As measured, CdSe (P63mc) has a volume of 28.05 Å³/atom (diffraction). hexagonal cadmium selenide was studied in PBE+D3(BJ), where its V/N equals 28.4 Å³/atom.
Within r2SCAN+rVV10, Cs₂BeMn₂Te₄ in Ibam, No. 72 is found to have a V/N of 33.0 Å³/atom.
Measurements on unstrained Rb2S (Fm-3m) find a volume of 37.31 Å³/atom (diffraction). Within PET-OMat-S (machine-learned potential), antifluorite rubidium sulfide in Fm3̄m, No. 225 (under biaxial strain of -1.2% in the (110) plane) is found to have a V/N of 39.5 Å³/atom.
KAcS2 in R-3m was studied in HSE06 hybrid DFT, where its V/N equals 31.2 Å³/atom.
ScPt2Ga in Fm-3m was studied in PET-OMat-S (machine-learned potential), where its V/N equals 16.5 Å³/atom.
When Na (Im-3m) is measured, the volume is 37.98 Å³/atom (78 K, diffraction). bcc sodium was studied in DFT (PBEsol), where its V/N equals 36.4 Å³/atom.
K3CoF6 in Cmmm was studied in r2SCAN+U, where its V/N equals 16.6 Å³/atom.
When OsO2 (P42/mnm) is measured, the volume is 10.75 Å³/atom (diffraction). rutile osmium dioxide was studied in DFT-LDA, where its V/N equals 10.3 Å³/atom.
Within DFT (PBEsol), Ir3CdB4 in P63/m is found to have a V/N of 10.8 Å³/atom.
LiNbAl2 in I4/mmm was studied in r2SCAN meta-GGA, where its V/N equals 16.1 Å³/atom.
Within r2SCAN meta-GGA, Zr₂NbCN₂ in P3m1, No. 156 is found to have a V/N of 11.9 Å³/atom.
Zn(NH2)Cl in I212121 was studied in r2SCAN+rVV10, where its V/N equals 12.9 Å³/atom.
Au₂Be in I4/mmm, No. 139 was studied in r2SCAN meta-GGA, where its V/N equals 14.3 Å³/atom.
As measured, KMgSb (P4/nmm) has a volume of 31.65 Å³/atom (diffraction). KMgSb in P4/nmm, No. 129 was studied in DFT-LDA, where its V/N equals 29.4 Å³/atom.
Within DFT (PBE), NiMn2O5 in P-1 is found to have a V/N of 9.6 Å³/atom.
CaMgGe in F-43m was studied in DFT-LDA, where its V/N equals 24.1 Å³/atom.